Calculated properties

Calculations on ScZnSi (P63/mmc) with r2SCAN yield an enthalpy of formation of -0.59 eV per atom.
Calculations on a neutral vacant La site in LaIrO5 (P-1) (at the La-rich extreme) with r2SCAN yield a formation energy before geometry optimization of 13.44 eV.
With r2SCAN, we obtain for La3CuAl (C2/m) a DOS at the Fermi level of 0.85 per eV per atom.
Calculations on tetragonal SnO2 (110) with a SiO2 (100) [P41212] overlayer, fit 2 with r2SCAN+rVV10 yield a shortest interfacial contact distance of 1.66 Å.
With r2SCAN, we obtain for Sr4PbS5 (I4/mmm) a cell volume per atom of 27.4 Å3/atom.
Calculations on the (101) face of MnGe2 (I4/mcm) (13.2-Å-thick slab) with HSE06 (remark: doubtful: it includes the strain energy of another functional's geometry) yield a surface energy of 0.49 J m⁻².
With r2SCAN+SOC, we obtain for La2MnIr2 (Immm) an orbital moment per Mn atom (M ∥ c) of 0.028 μ_B and an orbital moment per Ir atom (M ∥ c) of 0.003 μ_B.
Calculations on Ba3Sr4Gd3Y3PtTe12 (R3) with r2SCAN yield a K0 of 33 GPa.
With r2SCAN, we obtain for SrIrPdSi2 (I-4m2) a volume-normalised absorption cross-section of a small spherical particle in water over 400–700 nm of 24 μm²/μm³ and a volume-normalised absorption cross-section of a small spherical particle in water over 700–1350 nm of 6.9 μm²/μm³.
With HSE03, we obtain for CoPdSi4 (R-3m) (on the lattice of RuPdSi4) a DOS near EF (about ±0.2 eV) of 0.165 states/eV per atom.
With r2SCAN+U, we obtain for MnAl2AsO8 (Cmmm) a Mn-3d N(EF) per eV per Mn atom of 0.12, an Al-3p N(EF) per eV per Al atom of 0.005, an As-4s N(EF) per eV per As atom of 0.001, an As-4p N(EF) per eV per As atom of 0.005 and an O-2p N(EF) per eV per O atom of 0.36.
With r2SCAN, we obtain for K2RbErI6 (R3) an enthalpy of formation of -1.87 eV per atom.
With r2SCAN+rVV10, we obtain for the 119Sn Mössbauer spectrum of Cs2SnNb6Cl18 (R-3) a Sn Mössbauer isomer shift with respect to CaSnO3 or SnO2 of 4.32 mm/s, a Mössbauer quadrupole splitting of tin of 0.05 mm/s, a principal component of the electric field gradient at the tin site of -0.63 ×10²¹ V/m² and a Sn quadrupolar asymmetry parameter ηQ of 0.00.
With r2SCAN, we obtain for OsPS (P21/c) (calculated at 600 K) a lattice thermal conductivity of 19 W m-1 K-1, an isotopically pure lattice thermal conductivity of 19 W m-1 K-1, a polycrystalline lattice thermal conductivity (100 nm grain size) of 11 W m-1 K-1, a lattice heat diffusivity of 7.3 mm²/s, a volumetric heat capacity at constant volume of 2.59 MJ/(m³ K) and an anharmonic linewidth/frequency (heat-capacity-weighted, %) of 0.67.
With PBEsol+SOC, we obtain for TaPt (Pm-3m) a DOS near EF (about ±0.2 eV) of 1.389 states/eV per atom.
With r2SCAN+rVV10, we obtain for C16H14Br2S2 (P1) a computed band gap Eg of 3.19 eV.
With r2SCAN+SOC, we obtain for holes in Al2Si2O7 (C2/m) a largest ratio of power factor to scattering time at 300 K of 23 ×10¹⁰ W/(m K² s), a largest ratio of power factor to scattering time at 600 K of 29 ×10¹⁰ W/(m K² s) and a largest ratio of power factor to scattering time at 900 K of 31 ×10¹⁰ W/(m K² s).
Calculations on MoS2 (R-3m) with TM yield a DOS near EF (about ±0.2 eV) of 0.477 states/eV per atom and a Fermi-surface average of vF of 3.364 10⁵ m/s.
With r2SCAN, we obtain for LaY2Cu3 (P4/mmm) (remark: metallic, and in good metals electrons carry most of the heat) a B/G ratio of 2.28, a speed of longitudinal sound waves of 4.10 km/s, a transverse speed of sound of 2.15 km/s, a Debye velocity of 2.41 km/s, a Debye temperature θD of 257 K and a minimal lattice thermal conductivity (k_min) of 0.60 W m-1 K-1.
Calculations on tetradymite (Bi14Te13S8) with r2SCAN+rVV10 yield an energy spacing of the two uppermost valence bands of 0.36 eV.
With r2SCAN+rVV10, we obtain for Ba4CaSe5 (R-3m) (calculated at 300 K) a third-order anharmonic force in classically sampled thermal configurations as a percent of the harmonic force of 20, a four-phonon share of heat-carrying phonon scattering in per cent of 11 and a percentage of lattice thermal conductivity from wave-like tunnelling of 4.
Calculations on InSe (C2/m) (+0.75% biaxial strain in the (100) plane) with rVV10 (remark: doubtful: it relaxed to a cell whose proportions differ from the given one's by over 8%) yield a wavenumber of the lowest-lying optical phonon at the Brillouin zone centre (negative if imaginary) of 51.24 1/cm.
Calculations on La3YTe6 (Pnnm) with r2SCAN+rVV10 yield a b-axis hole effective mass of 0.21 m0, a hole effective mass along [001] of 0.73 m0 and a m*h,a of 0.81 m0.
With r2SCAN, we obtain for YRu4Si2 (P42/mnm) a principal component of the electric field gradient at the silicon site of 2.22 ×10²¹ V/m² and a Si quadrupolar asymmetry parameter ηQ of 0.82.
With r2SCAN, we obtain for Sc8Ge3AsTe4 (R-3m) a Te-5p N(EF) per eV per Te atom of 0.047.
With r2SCAN, we obtain for Y3RuGa3Sn2 (P-62m) an enthalpy of formation of -0.70 eV per atom.
Calculations on Hf3Co7Ni2 (R-3m) with r2SCAN+SOC yield a spin-only magnetisation of 0.65 T.
In the lab, ZrAl2 (P63/mmc) shows a formation enthalpy of -168.9 kJ/mol (C14 Laves, MgZn2 type (hP12), 298 K, solution calorimetry in liquid Al). Calculations on C14 zirconium dialuminide (P63/mmc) with r2SCAN yield an enthalpy of formation of -0.61 eV per atom.
Calculations on CoTcO3 (R32) with r2SCAN (remark: the magnetic order is undecided) yield a highest magnetic moment on any atom of 2.50 μ_B and a magnetization of 0.00 T.
Calculations on Mg2Pd2Zn (Immm) with HSE06 yield a wavenumber of the lowest-lying optical phonon at the Brillouin zone centre (negative if imaginary) of 60.97 1/cm.
Calculations on HfCu12 (I4/mmm) with r2SCAN yield a DOS at the Fermi level of 0.37 per eV per atom.
Calculations on Cu3TaTeSe3 (R3m) with r2SCAN yield a Cu-projected ⟨ωph⟩ of 131 1/cm, a Ta-projected ⟨ωph⟩ of 156 1/cm, a Te-projected ⟨ωph⟩ of 123 1/cm and a Se-projected ⟨ωph⟩ of 164 1/cm.